Computed values

1T-SnSe2 in P-3m1, temperature: 300 | r2SCAN+rVV10 | lattice thermal conductivity along c at 300 K by the Boltzmann equation in r2SCAN: 1.51 W/(m K); vs experiment: thermal conductivity = 0.9 W/(m K) (single crystal, along c, 300 K, laser flash)